Crystal & Symmetry & System & Theory & Result & measured \\
\hline
Cu$_{3}$VSe$_{2}$S$_{2}$ & Cmm2, No. 35 & - & HSE06 & electronic permittivity 6.38; refractive index 2.53; birefringence 0.053; reflectance below the gap 0.187; electronic polarisability 25.2 Å³ per formula unit & - \\
FeSO4 & Pnma & - & HSEsol & volume 11.6 Å³ per atom & volume = 11.81 Å³/atom (293 K, diffraction) \\
ZrOTe & P4/nmm & sheet, 2 layers & r2SCAN+D3(BJ) & cleavage energy 0.43 J/m² & - \\
LaBiFe$_{2}$O$_{6}$ & R3, No. 146 & - & r2SCAN+U & computed least direct gap 2.56 eV; computed band gap with spin-orbit coupling 2.31 eV & LaBiFe2O6 (orthorhombic perovskite, Pnma): band gap = 2.17 eV (ceramic, UV-Vis-NIR diffuse reflectance) \\